Calculated properties

Q: What does TASK give for Li2MnSnSe4 (I-4) (+3% biaxial strain in the (001) plane, other dimensions held)?
A: The largest spin moment on one atom is 4.550 μB.

Task: estimate the OFR2 result for vacancy-ordered double perovskite Cs2RuBr6.
Answer: largest spin moment on one atom 1.398 μB

Q: What does rev-vdW-DF2 give for CrSiO3 (Pmma) (remark: not the ground state)?
A: The largest spin moment on one atom is 3.576 μB.

Task: estimate the DFT-PBEsol result for the (100) face of Zn2VO4 (C2/m) (5.1 Å film).
Answer: largest spin moment on one atom 0.851 μB

Task: estimate the AM05 result for SrRuFeO6 (P-31c) (-4.5% biaxial strain in the (0001) plane).
Answer: largest spin moment on one atom 1.880 μB

Task: estimate the DFT-HSE06 result for TiVMo2O6 (R3) (+2% uniaxial strain along [0001]) (remark: doubtful).
Answer: largest spin moment on one atom 2.038 μB

Task: estimate the r2SCAN+D3(BJ)-ATM result for fluorine on the oxygen site (site 4 of 6) in AlNbO4 (P2) (1 in 24) (remark: doubtful: differences from other cells or methods may come from unequal k-meshes, smearings or other settings).
Answer: largest spin moment on one atom 0.370 μB

Task: estimate the DFT-PBEsol result for TlMnCl3 (Pnma).
Answer: largest spin moment on one atom 4.387 μB
Experiment gives TlMnCl3 (phase not stated) an ordered moment of 4.7 μB (for Mn, 4.2 K, neutron diffraction).

Task: estimate the DFT-PBEsol result for NiMoF6 (R-3).
Answer: largest spin moment on one atom 1.514 μB

Task: estimate the DFT-r2SCAN result for the (001) face of RuInO4 (P2/c) (5.2 Å film) (remark: not the ground state).
Answer: largest spin moment on one atom 0.535 μB

Task: estimate the DFT-HSE06 result for Ba2FeF6 (I4/mmm) (spins alternating (001) planes).
Answer: largest spin moment on one atom 3.719 μB
In experiments on Ba2FeF6 (I4/mmm), the ordered moment is 3.46 μB (for Fe, 4.2 K).

Q: What does DFT-PBEsol give for CrSnO2 (P63/mmc) (spins 90° spiral)?
A: The largest spin moment on one atom is 2.831 μB and the energy relative to the parallel start is 1.504 meV per Cr atom.

Q: What does r2SCAN+rVV10 give for thortveitite-type Mn2As2O7 (remark: not the ground state; doubtful: the result may have an error that comes from the set-up or the analysis)?
A: The largest spin moment on one atom is 4.372 μB.

Task: estimate the DFT-HSE06 result for NiCo2HfO6 (R3).
Answer: largest spin moment on one atom 1.717 μB

Task: estimate the DFT-HSE06 result for MnIr3 (I4/mmm).
Answer: largest spin moment on one atom 4.080 μB

Task: estimate the DFT-r2SCAN result for the (110) surface of BaVS3 (C2221) (5.7 Å film).
Answer: largest spin moment on one atom 0.959 μB

Q: What does DFT-PBEsol give for elpasolite K2NaCrF6?
A: The largest spin moment on one atom is 2.487 μB.

Q: What does optPBE-vdW give for MgMoF6 (P-31c)?
A: The largest spin moment on one atom is 1.685 μB.

Q: What does OFR2 give for monoclinic wolframite-type CuWO4 (+3% biaxial strain in the (010) plane) (remark: not the ground state)?
A: The largest spin moment on one atom is 0.631 μB.
Experimentally, unstrained CuWO4 (P-1) has an ordered moment of 0.67 μB (for Cu).

Task: estimate the DFT-HSE06 result for LiCoF4 (Cmmm) (remark: not the ground state).
Answer: largest spin moment on one atom 3.303 μB
As measured, LiCoF4 (P21/c) has an ordered moment of 3.62 μB (for Co, at 2 K, by neutron diffraction, on a powder).

Task: estimate the rVV10 result for NiRe2O8 (P-3m1).
Answer: largest spin moment on one atom 1.622 μB

Task: estimate the PBEsol+SOC result for MnNiTe (R3m).
Answer: largest spin moment on one atom 3.837 μB and largest orbital moment on one atom, in size 0.024 μB

Task: estimate the DFT (LDA) result for NaBaVF6 (P312) (-0.5% biaxial strain in the (0001) plane).
Answer: largest spin moment on one atom 1.709 μB, energy relative to the unstrained cell 0.148 meV/atom and mean in-plane stress, positive in tension -0.315 GPa

Q: What does DFT-HSE06 give for Ca2V3O8 (C2/m) (+1.5% biaxial strain in the (001) plane)?
A: The largest spin moment on one atom is 0.851 μB, the energy relative to the unstrained cell is 2.963 meV/atom and the mean in-plane stress, positive in tension is 2.582 GPa.